First-principles data

crystal	space group	system	experimental value	method	remark	result
GaF3(01-12)/RhF3(01-12) interface	-	-	-	r²SCAN+rVV10	-	interface separation energy 2.15 J m-2; minimum atom–atom distance between film and substrate 1.89 Å; interface dipole potential 0.653 eV
Sr3GeN3	R-3	holes	-	r²SCAN+SOC	The undoped crystal's own electrons and holes change the coefficient by 10 μV/K or more up to 10¹⁹ per cm³ at 600 K and up to 10²⁰ at 900 K, and the second set's often at heavier doping and lower temperature too. Those values, of which some even have their sign reversed, hang on the gap, and on giving electrons and holes the same relaxation time. r2SCAN usually makes a gap too narrow. HSE06 gives these bands a gap of 0.79 eV	thermoelectric power (TEP) at 600 K with doping of 1e+18 per cubic centimetre 67 uV/K; thermoelectric power (TEP) at 600 K with doping of 1e+19 per cubic centimetre 412 uV/K; thermoelectric power (TEP) at 600 K with doping of 1e+20 per cubic centimetre 288 uV/K; thermoelectric power (TEP) at 600 K with doping of 1e+21 per cubic centimetre 108 uV/K
SnSi5N8	Pm	sheared by +6.75% between the [010] and [001] axes	-	G0W0+BSE	-	electron–hole binding energy of the lowest direct excitonic state 0.570 eV; energy of the first bright exciton 4.641 eV; reflectance R at λ = 589 nm 13.49 %; refractive index at 589 nm 2.161
La3TiBi5	P6_3/mcm	-	a = 9.699, c = 6.464 Å (293 K, X-ray powder diffraction)	r2SCAN meta-GGA	-	a-axis lattice constant 9.832 Å; lattice parameter c 6.474 Å; mass density 9.250 g cm⁻³; avg. NN distance rNN 3.121 Å; average nearest-neighbor distance around Ti (CN = 8) 3.012 Å
CaCuAu4Al2	R-3m	-	-	r2SCAN meta-GGA	-	bulk modulus B 87 GPa
Ga2Se2Te	I4_1md	(100) plane strained biaxially by +1%	unstrained Ga2Se2Te (I41md): volume 28.26 Å³/atom (diffraction)	DFT (PBEsol)	-	volume 28.7 Å3/atom
Rb3Nb6SBr17	C2/c	-	-	r²SCAN+rVV10	-	effective mass of holes at an angle of 5° to [10−1] 0.72 m_0; effective mass of holes at an angle of 27° to [101] 2.9 m_0
SrEuSi	Pnma	-	-	r2SCAN meta-GGA	-	absolute value of the nuclear quadrupole coupling constant of europium 118 MHz; position of the highest-frequency peak in the europium NQR spectrum 34.8 MHz; principal EFG component Vzz at the Si site 0.65 ×10²¹ V/m²; EFG asymmetry parameter η at the Si site 0.02